First-principles data

r2SCAN+U gives CuTaO3 (C2/m, monoclinic) a calculated energy gap of 2.24 eV. Experimentally, CuTaO3 (R-3c) has a band gap of 2.23 eV (powder, diffuse reflectance).
hybrid DFT (HSE06) gives RbCuMgCl6 (C2, monoclinic) a calculated energy gap of 1.38 eV.
hybrid DFT (HSE06) gives AgCu2Se2 (C2/c, monoclinic) a calculated energy gap of 0.00 eV.
DFT-PBEsol gives Ir2Pb3 (P-3m1) a calculated energy gap of 0.00 eV.
sX-LDA predicts that KBaOH (P4/nmm) has a calculated energy gap of 1.54 eV.
hybrid DFT (HSE06) predicts that Cs2CuScI6 (Fm-3m, cubic) has a calculated energy gap of 2.81 eV.
DFT (r2SCAN) predicts that CaAg2S2 (P-3m1, trigonal) has a calculated energy gap of 1.27 eV.
BLYP predicts that antiperovskite Ti3AlN (+3.6% uniaxial strain along [001]) has a calculated energy gap of 0.00 eV.